Calculated properties

Q: What does HSE give for Li₂MgO₂ (space group P3̄m1)?
A: The calculated band gap is 6.88 eV.

Task: estimate the HSE result for KBa₂Se₂Cl (space group P3m1).
Answer: calculated band gap 3.09 eV

Q: What does LDA give for B2 MgAg (space group Pm3̄m) (on the lattice of MgHg)?
A: The calculated band gap is 0.00 eV.
When unstrained MgAg (Pm-3m) is measured, the band gap is 0 eV (metallic, no gap).

Task: estimate the HSE result for LuZrF₇ (space group P2₁).
Answer: calculated band gap 8.38 eV

Task: estimate the HSE result for NaLiGeO₃ (space group Cc).
Answer: calculated band gap 5.23 eV

Q: What does GW (G0W0 from PBE) give for wurtzite ZnS?
A: The calculated band gap is 3.21 eV.
Experiment gives it a band gap of 3.91 eV (2H, 2 K, gap at Gamma).

Task: estimate the HSE result for RbTeO₂F (space group Cm).
Answer: calculated band gap 3.74 eV

Q: What does HSEsol give for the (001) ordered Zr₀.₅Ti₀.₅O₂ surface (space group P2/c) (7.7 Å film)?
A: The calculated band gap is 3.99 eV.
In experiments on bulk Zr0.5Ti0.5O2 (alloy, Pbcn), the band gap is 3.65 eV (diffuse reflectance at room temperature).

Task: estimate the GGA-PBE result for Heusler MnRh₂Ge.
Answer: calculated band gap 0.00 eV

Task: estimate the GGA-PBE result for InAl₂NAs₂ (space group I4̄m2).
Answer: calculated band gap 0.00 eV

Q: What does PBE0 give for BaWO₃(TeO₃) (space group R3)?
A: The calculated band gap is 4.58 eV.

Task: estimate the GGA-PBEsol result for La₂Zr₂O₇ pyrochlore.
Answer: calculated band gap 3.86 eV

Q: What does r²SCAN give for CsZnGaS₃ (space group C222₁)?
A: The calculated band gap is 3.29 eV.

Q: What does HSE give for Tl₂CdO₂ (space group R3̄m)?
A: The calculated band gap is 1.06 eV.

Q: What does PW91 give for cubic ZnTe?
A: The calculated band gap is 1.10 eV.
Experiment gives it a band gap of 2.26 eV (cubic, 300 K).

Task: estimate the HSE result for LiDyS₂ (space group R3̄m) (remark: 4f levels left out).
Answer: calculated band gap 2.77 eV

Task: estimate the HSE result for Ag₂HfSe₃ (space group C2/m).
Answer: calculated band gap 1.38 eV

Task: estimate the HSE result for Na₂Te₂ (space group P6₃/mmc).
Answer: calculated band gap 0.90 eV

Q: What does LDA give for ZrCl₂ (space group Fm3̄m)?
A: The calculated band gap is 0.00 eV.

Q: What does r2SCANh give for NaLiGeF6 (space group P312)?
A: The calculated band gap is 8.63 eV.

Q: What does LDA give for ordered Ti₀.₅Zr₀.₅S₂ (space group P3̄m1) (+1.2% biaxial strain in the (0001) plane)?
A: The calculated band gap is 0.17 eV.

Task: estimate the r2SCAN+rVV10 result for RbCu2VS4 (space group Ama2).
Answer: calculated band gap 1.26 eV
As measured, it has a band gap of 1.45 eV (optical measurement).

Q: What does HSE06@PBE give for CdS (space group P6₃mc)?
A: The calculated band gap is 2.08 eV.
Experiment gives CdS (phase not stated) a band gap of 2.4 eV (bulk crystal).

Task: estimate the HSE result for KHoTi₂O₆ (space group Cmmm) (remark: 4f levels left out).
Answer: calculated band gap 3.68 eV

Task: estimate the HSE result for HgSe6Br2 (space group C2/m).
Answer: calculated band gap 1.76 eV

Q: What does r²SCAN give for B19 AuCd (space group Pmma)?
A: The calculated band gap is 0.00 eV.

Task: estimate the r²SCAN result for K₁₆Si₇O₁₂ (space group P4̄3n).
Answer: calculated band gap 3.17 eV

Q: What does GGA-PBE give for 3C-SiC (space group F4̄3m) (-1% uniaxial strain along [001])?
A: The calculated band gap is 1.24 eV.
In the lab, unstrained SiC (3C, F-43m) shows a band gap of 2.36 eV (approximate).

Q: What does r²SCAN give for ZrCo₆Si₆ (space group P6/mmm)?
A: The calculated band gap is 0.00 eV.

Task: estimate the GGA-PBEsol result for ordered Mg₀.₃₇₅Cd₀.₆₂₅ (space group P3m1) (-1.5% uniaxial strain along [1-100]).
Answer: calculated band gap 0.00 eV

Task: estimate the r²SCAN result for KAuTe (space group R32).
Answer: calculated band gap 1.47 eV

Q: What does HSE give for In2GaN3 (space group P-3m1)?
A: The calculated band gap is 1.59 eV.